Simulation summary

Within r2SCAN+rVV10, F-43m AlAs(100) on P-4m2 Ga2AsP(001) [zincblende (100)], fit 4 (remark: not checked against measurements) is found to have a valence band offset Ev(AlAs) − Ev(Ga2AsP) of -0.35 eV and a conduction band offset Ec(AlAs) − Ec(Ga2AsP) of -0.07 eV.
Within r2SCAN and r2SCAN+rVV10, ZnGa2TeSe3 (P1) (remark: signs depend on the cell's orientation) is found to have a lattice-mediated part of the Pockels coefficient r41 of 0.28 pm/V, a lattice-mediated part of the Pockels coefficient r63 of 0.15 pm/V, a lattice-mediated part of the Pockels coefficient r52 of 0.22 pm/V, a lattice-mediated part of the Pockels coefficient r23 of 0.25 pm/V, a lattice-mediated part of the Pockels coefficient r11 of 0.35 pm/V and a lattice-mediated part of the Pockels coefficient r53 of 0.35 pm/V.
Within r2SCAN+rVV10, I-42d AgInSe2(101) on I4/mmm XeF2(101) is found to have a work of separation W_sep of 0.208 J/m², a shortest interatomic distance across the interface of 2.27 Å and an interface dipole potential of 0.131 eV.
Within HSE06 with spin–orbit coupling, holes in BaZr2O5 (C2/m) is found to have a Seebeck coefficient α for a doping density of 1e+18/cm³ at 900 K of 746 μV/K, a Seebeck coefficient α for a doping density of 1e+19/cm³ at 900 K of 548 μV/K, a Seebeck coefficient α for a doping density of 1e+20/cm³ at 900 K of 350 μV/K and a Seebeck coefficient α for a doping density of 1e+21/cm³ at 900 K of 156 μV/K.
Tl2CdZnF6 (P4/mmm) (at 4 gigapascals) was studied in DFT (PBEsol), where its lowest q = 0 optical phonon frequency ν_opt (minus sign if imaginary) equals -46.76 1/cm, its orientationally averaged electronic relative permittivity εr,∞ equals 3.478, its polarization-averaged long-wavelength refractive index equals 1.865 and its birefringence Δn (ne − no) equals 0.004.
Within DFT (r2SCAN), Au3Ga2Al (Pmmn) is found to have an ε2^inter(3 eV) of 15 and an ε2^inter(5 eV) of 4.2.
Within a learned potential, harmonic, on a structure that the potential relaxed and DFT didn't, La4Zr3TiO14 (R-3m) is found to have a frequency of the softest zone-centre optic mode with a machine-learning interatomic potential (negative when imaginary) of -19 1/cm, a highest Γ-point phonon frequency without LO-TO splitting (machine-learning potential) of 748 1/cm, a MLIP-predicted frequency of the softest cell-doubling mode (negative for an unstable mode) of -13 1/cm, a frequency of the most unstable phonon mode with a machine-learned interatomic potential (negative, or 0 if all modes are stable) of -19 1/cm and a highest phonon frequency from a machine-learned interatomic potential of 763 1/cm.
LiCdBi (F-43m) was studied in DFT-LDA, where its lowest q = 0 optical phonon frequency ν_opt (minus sign if imaginary) equals 117.5 1/cm.
Within r2SCAN+rVV10, LaBiS3 (P2_1/c) is found to have a magnitude of the Bi quadrupole coupling constant of 236 MHz and a highest nuclear quadrupole resonance frequency of bismuth of 37.0 MHz.
Tb8CrTe13Cl (Cmc21) was studied in r2SCAN+rVV10, where its average volume per atom equals 28.4 Å³ per atom. Measurements on it find a volume of 28.20 Å³/atom (153 K, diffraction).
HfCuGe (I4/mmm) was studied in DFT (r2SCAN), where its phonon energy at 50% accumulation of the 77 K electrical resistivity equals 14 meV.
DyRh2Si2 (I4/mmm) was studied in DFT (r2SCAN), where its spectral extent of optical hyperbolicity equals 0.00 eV and its interband ε2 averaged over 800–2500 nm equals 32.
Within DFT (r2SCAN), AgCoSe2 (R-3m) is found to have an average volume per atom of 20.1 Å³ per atom.
Zn2FeV3O11 (P-1) was studied in hybrid DFT (HSE06), where its calculated minimum direct band gap equals 3.50 eV.
Within r2SCAN+rVV10, glassy Ge40Se33Si27 (remark: a learned potential made the glass) is found to have a specific heat capacity in the harmonic approximation at 500 K of 0.383 J g⁻¹ K⁻¹ and a specific heat capacity in the harmonic approximation at 600 K of 0.387 J g⁻¹ K⁻¹.
Ba3AlP3 (P2_1/c) was studied in r2SCAN+rVV10, where its enthalpy of formation equals -1.25 eV per atom.
V2CrFe (Fm-3m) (on the lattice of V2MoFe) was studied in DFT (PBEsol) (remark: doubtful), where its ⟨vF⟩ equals 2.499 10⁵ m/s.
Within DFT (r2SCAN), Nb2Mo3 (R-3m) is found to have a theoretical density of 9.539 g/cc, a ⟨dNN⟩ of 2.748 Å, a cell length a of 4.524 Å, a c-axis lattice parameter of 13.96 Å and a ⟨dNN⟩ (Nb site, 14-fold coordination) of 2.961 Å.
ZrIr (Cmcm) was studied in DFT (r2SCAN), where its enthalpy of formation equals -0.97 eV per atom.
Within r2SCAN+rVV10, Rb4Cd3Br10 (I4/mmm) is found to have a mh* (ab plane) of 1.7 m₀ and a hole eff. mass (c direction) of 34 m₀.
Within rev-vdW-DF2, Bi2S2Te (C2/m) (-1.5% uniaxial deformation along [100]) (remark: without LO-TO splitting) is found to have a highest Γ-point phonon frequency of 235 1/cm.
N (Immm) (at 4.5 gigapascals) was studied in LAK, where its calculated Eg^dir equals 7.549 eV. Experiment gives N2 (Pa-3) an optical gap of 8.5 eV (film, 6 K, VUV absorption).
La2RuRh3P4 (P-4m2) was studied in DFT (r2SCAN), where its NN Rh–P separation equals 2.35 Å, its NN Ru–P separation equals 2.44 Å and its NN La–P separation equals 3.11 Å.
KCuZrSe3(011) (Cmcm) was studied in DFT (r2SCAN), where its specific surface energy equals 0.39 J/m².
TaRu2Al (I-4m2) was studied in DFT-LDA, where its calculated energy gap equals 0.00 eV.
Within DFT (r2SCAN), NiGa2 (I4/mmm) is found to have an interband ε2 averaged over 800–2500 nm of 20.
Within r2SCAN+U, SrV2O(PO4)2 (Pnma) is found to have a mh* along b of 1.9 m₀ and a hole eff. mass (c direction) of 5.7 m₀.
LaNi2(110) (Fd-3m) on As2Se3(010) (P2_1/c) was studied in r2SCAN+rVV10 (remark: this method failed a lab check: work of separation), where its work of separation W_sep equals 1.86 J/m².
HfTiN2S (I4mm) ((001) plane strained biaxially by +1%) was studied in DFT-LDA, where its lowest q = 0 optical phonon frequency ν_opt (minus sign if imaginary) equals 68.22 1/cm.
Within evGW0@r2SCAN, In2GaBAs4 (Pmm2) is found to have a calculated energy gap of 0.55 eV.
Within DFT (r2SCAN), Li2BeGeSe4 (I-4) is found to have a magnitude of the Ge quadrupole coupling constant of 0.807 MHz, a highest nuclear quadrupole resonance frequency of germanium of 0.134 MHz, a Se-site Vzz of 34.7 ×10²¹ V/m² and an asymmetry parameter of the electric field gradient at Se of 0.40.
Negative charge carriers (e⁻) in SrMgH4 (Cmc2_1) was studied in HSE06 with spin–orbit coupling, where its Seebeck coefficient α for a doping density of 1e+18/cm³ at room temperature equals -546 μV/K, its Seebeck coefficient α for a doping density of 1e+19/cm³ at room temperature equals -351 μV/K, its Seebeck coefficient α for a doping density of 1e+20/cm³ at room temperature equals -176 μV/K and its Seebeck coefficient α for a doping density of 1e+21/cm³ at room temperature equals -62 μV/K.